DFT results

Compound & Symmetry & Case & Method & Remark & Result & experiment \\
\hline
Tl$_2$CuF$_4$ & I4/mmm & - & r²SCAN & - & calculated electronic band gap 0.59 eV & - \\
crystalline Re on amorphous Al2O3 with 4.5 O/nm² between them & - & - & r2SCAN with HSE06 band edges & a learned potential made the glass; doubtful & p-SBH 3.713 eV & - \\
AuAmBr$_6$ & C2/m & - & r2SCAN+rVV10 & - & energy above hull (E$_{hull}$) 78 meV/atom; atomization energy per atom 2.84 eV per atom; crystallographic density D$_x$ 5.96 g/cc; energy of formation including the spin-orbit interaction -0.938 eV per atom & - \\
Cs$_2$RbInP$_2$ & Ibam & Ba substitutional on Rb & r2SCAN+rVV10 with HSE06 band edges & - & ε(+/0) − E$_v$ 1.53 eV; E$_c$ − ε(+/0) 0.02 eV & - \\
Fe2ScSbS5 & P21/m & - & r2SCAN+rVV10 & - & E$_f$ -0.89 eV per atom & - \\
iron(III) oxide & Imma & - & r2SCAN linear response, Monte Carlo & - & linear-response Curie temperature T$_C$ 966 K & Fe2O3 (γ (maghemite)): Curie temperature 860 K (powder) \\
Cs2(H3PO4)(SeO4) & P21/c & - & r²SCAN & - & rigidity modulus 7.2 GPa; E 19.3 GPa; ν 0.34; crystallographic density D$_x$ 3.42 g/cc; bulk modulus of elasticity 20.2 GPa; universal anisotropic index 3.9 & - \\
PuBr3-type neodymium bromide & - & at a temperature of 600 K & r2SCAN+rVV10 & - & frequency at 50% cumulative lattice thermal conductivity for 100 nm grains 45 cm^-1; frequency at 90% cumulative lattice thermal conductivity for 100 nm grains 120 cm^-1 & - \\
KBaNbMoO6 & Fddd & - & r²SCAN & - & net spin moment 0.00 Bohr magnetons per atom & - \\
Ba$_3$P$_6$O$_6$N$_8$ & P$\bar{3}$ & - & r²SCAN & - & electron band mass 1.30 mₑ & - \\
FrSF$_5$ & Pnma & - & r²SCAN & - & cell volume per atom 19.9 A^3/atom & - \\
NiRhO$_3$ & R$\bar{3}$ & - & r2SCAN+U & - & E$_f$ -1.05 eV per atom & - \\
FeNb2O3 & P4/mmm & - & GGA-PBEsol & - & largest local moment 2.63 μ_B; spontaneous magnetization 0.00 T; Fermi-level spin polarization magnitude 0.00 %; E(lowest non-FM order) − E(FM) -16 meV per magnetic atom & - \\
LuZrFeGe2 & C2/m & - & rev-vdW-DF2 & - & calculated electronic band gap 0.00 eV & - \\
CsCl-type VFe & - & - & PET-OMat-S (machine-learned potential) & - & cell volume per atom 11.9 A^3/atom & volume 12.32 Å³/atom (diffraction) \\
V$_4$GeC$_2$P & P$\bar{6}$m2 & - & r²SCAN & - & elastic constant C$_{11}$ 337 GPa; elastic constant C$_{12}$ 137 GPa; elastic constant C$_{13}$ 160 GPa; elastic constant C$_{33}$ 332 GPa; elastic constant C$_{44}$ 180 GPa & - \\
SnNb$_3$(PO$_4$)$_6$ & R3 & - & r²SCAN & - & Pugh's ratio B/G 1.82; compressional wave velocity 5.85 km/s; shear wave velocity 3.30 km/s; average elastic wave velocity v$_m$ 3.67 km/s; Debye temperature θ$_D$ 450 K; κ$_{ph}$,min 1.2 W/m·K & - \\
MgZnBiSbN$_4$ & Pc & -1% (001) biaxial strain & r²SCAN & - & cell volume per atom 14.8 A^3/atom & - \\
hexavanadium tridecaoxide & Cm & - & r2SCAN+U & - & V 3d contribution to N(E$_F$) in states per eV per V atom 0.14; O 2p contribution to N(E$_F$) in states per eV per O atom 0.024 & - \\
(101) tricalcium aluminate surface & I4/mmm & top layer AlO, then O, from the bulk band edges & HSE & - & valence band maximum below the vacuum level 5.44 eV & - \\
Ge5Si3 & R3m & -1.2% uniaxial strain along [11-20] & PET-OMAD-S (machine-learned potential) & - & E$_{strain}$ 1.203 meV/atom; applied uniaxial stress (σ > 0 for tension) -1.460 GPa & - \\
Na2LaAcTe4 & P2/m & - & r2SCAN+rVV10 & - & m$_e$* at 14° from [10$\bar{1}$] 0.48 mₑ; electron effective mass along b 0.55 mₑ; m$_e$* at 15° from [101] 0.60 mₑ & - \\
Sr2PtScO6 & C2/m & - & r²SCAN & - & logarithmic derivative of the magnetic moment with respect to volume 0.15; bulk modulus of elasticity 164 GPa & - \\
NiPd3Zn & C2/c & - & r2SCAN+SOC & - & Ni orbital moment for magnetization along the b axis 0.072 μ_B & - \\